When Ca2Mn12P7 (space group #174) is calculated with DFT-r2SCAN, the modulus of rigidity is 66.2 GPa, the modulus of elasticity in tension is 157 GPa, the negative ratio of transverse to axial strain is 0.18, the mass per unit volume is 5.23 g/cm³, the bulk modulus (K) is 82.5 GPa and the A^U is 0.02. We ran r2SCAN+U on KNpPuBr6 (space group P-31c) and found that its EFG tensor eigenvalue Vzz for K is 0.119 ×10²¹ V/m², its electric field gradient asymmetry η at the potassium nucleus is 0.00, its abs(CQ) for K is 0.174 MHz, its highest zero-field quadrupole resonance frequency of the K nuclei is 0.087 MHz, its EFG tensor eigenvalue Vzz for Br is -7.56 ×10²¹ V/m² and its electric field gradient asymmetry η at the bromine nucleus is 0.33. We ran r2SCAN+U on BiCu3Ni4O12 (space group Im-3) and found that its g(EF) is 0.18 per eV per atom. We ran r2SCAN+U on the (110) surface of VO2 (space group Pca21) (ending in O over V, from the bulk band edges) and found that its surface IP is 5.58 eV. When ordered ZrPdCuIn0.5Ga0.5 (space group #115) is calculated with DFT-r2SCAN, the 5s orbital population per In atom (occupied states) is 1.1, the EF-referenced center of mass of the occupied In 5s partial DOS is -6.46 eV, the 5p orbital population per In atom (occupied states) is 2.6, the EF-referenced center of mass of the occupied In 5p partial DOS is -2.96 eV, the 4s orbital population per Ga atom (occupied states) is 1.2 and the EF-referenced center of mass of the occupied Ga 4s partial DOS is -6.97 eV. When Pt3TiO8 (space group #26) (temperature: 300, grain: 50, mass of: Ti, mass: 195.0) is calculated with Boltzmann equation in PET-MAD, on a structure that the potential relaxed and DFT didn't, with Ti's mass set to 195, the average lattice thermal conductivity at 300 K for a grain size of 50 nm (BTE, machine-learning potential, atomic mass of one element changed) is 7.49 W/mK. When Ba2GaO3Cl (space group P4/nmm) (on the lattice of Ba2InO3Cl) is calculated with DFT-PBEsol, the lowest optical phonon frequency at Γ (imaginary shown as negative) is -120.5 cm⁻¹, the mean electronic dielectric constant ε∞ is 4.420, the isotropically averaged refractive index n(λ → ∞) is 2.102 and the optical anisotropy Δn (ne − no) is -0.134. We ran r2SCAN+rVV10 on C11H11ClNO5Re (space group #7) and found that its distance to the convex hull is 249 meV atom⁻¹, its cohesive energy (E_coh) is 5.02 eV/atom, its mass per unit volume is 2.38 g/cm³ and its formation enthalpy with spin-orbit coupling is -0.390 eV/atom. We ran DFT-r2SCAN on Y3Ag2In9 (space group #71) and found that its enthalpy of formation is -0.37 eV/atom. We ran r2SCAN+rVV10 on a configurationally random alloy of ZnSn(Sb0.75P0.25)2 (space group #122) and found that its heat of mixing is 28.3 meV atom⁻¹, its interaction parameter Ω is 0.302 eV per shared site, its mass per unit volume is 5.54 g/cm³ and its deviation from Vegard's law, (V − V_Vegard)/V_Vegard is -0.2 %. We ran DFT-r2SCAN on Y2CuZn7 (space group #115) (remark: metallic, and in good metals electrons carry most of the heat) and found that its Pugh's ratio B/G is 3.85, its longitudinal wave speed cL is 4.22 km s⁻¹, its shear sound velocity is 1.85 km s⁻¹, its vm is 2.09 km s⁻¹, its Debye temperature is 240 K and its lower limit of lattice thermal conductivity is 0.66 W/mK. We ran rev-vdW-DF2 on CsCl-type LaAg (space group #221) and found that its a-axis length is 3.788 angstrom. As measured, it has a = 3.792 Å (1.8 K, neutron diffraction). We ran GW (G0W0 from r2SCAN) on β-silicon triboride and found that its computed Eg is 2.24 eV. Experiment gives it a band gap of 2.0 eV (diffuse reflectance). When rock-salt CaO (space group Fm-3m) is calculated with DD-r2SCANH, the computed Eg is 6.73 eV. In experiments on it, the band gap is 7.0 eV. When ordered InP0.25As0.25Sb0.5 (space group #25) is calculated with DFT (LDA) (remark: doubtful: it includes the strain energy of another functional's geometry), the enthalpy of formation is -0.11 eV/atom. When C2N2Te3 (space group #62) is calculated with r2SCAN+D3(BJ) (remark: doubtful), the mh* (harmonic average over directions) is 0.851 mₑ. We ran DFT-r2SCAN on HfZrAu4 (space group P4/mmm) and found that its 5d orbital population per Hf atom (occupied states) is 3.2, its EF-referenced center of mass of the occupied Hf 5d partial DOS is -3.54 eV, its 4d orbital population per Zr atom (occupied states) is 3.1, its EF-referenced center of mass of the occupied Zr 4d partial DOS is -3.06 eV, its 5d orbital population per Au atom (occupied states) is 9.5 and its EF-referenced center of mass of the occupied Au 5d partial DOS is -5.66 eV. We ran DFT-r2SCAN on Sc5Ni4Al (space group #123) and found that its Re εr at 633 nm wavelength is 1.1 and its imaginary dielectric function ε2(633 nm) is 10. We ran r2SCAN+U on Fe3BO6 (space group #62) (at 600 K) and found that its κL along a is 3.2 W/mK, its κph ∥ b is 3.8 W/mK and its lattice part of the thermal conductivity along c is 3.8 W/mK. We ran r2SCAN, harmonic on hafnium tin carbide MAX phase and found that its maximum phonon energy ħω_max (r²SCAN) is 606 cm⁻¹, its r2SCAN frequency of the softest cell-doubling mode (imaginary shown as negative) is 33 cm⁻¹ and its ratio of the upper to the lower edge of the first phononic band gap (r2SCAN, 1 if gapless) is 2.517. We ran r2SCAN+U on FeV(PO4)2 (space group #1) and found that its net spin moment is 0.08 μ_B/atom. We ran PET-MAD-S 1.6+D3(BJ) (machine-learned potential) on indium(III) selenide (space group #8) and found that its volume per atom is 25.8 A^3/atom. As measured, In2Se3 (R-3m) has a volume of 27.85 Å³/atom (diffraction). When Mg2NiPdAs2 (space group #72) is calculated with DFT-r2SCAN, the spectral width of the hyperbolic regime is 0.00 eV and the interband ε2 averaged over 800–2500 nm is 23. When AlSb (space group P42/mnm) is calculated with r2SCAN+rVV10 shifted to the HSE06 gap, the computed onset energy in excess of the band gap Eg is 0.83 eV, the energy at which direct absorption first reaches 10 per micrometre is 2.74 eV, the optical absorption coefficient for vertical transitions at a wavelength of 589 nm is 0.80 per μm and the limiting efficiency of a 0.5-micrometre-thick solar cell based on the direct absorption spectrum is 12.9 %.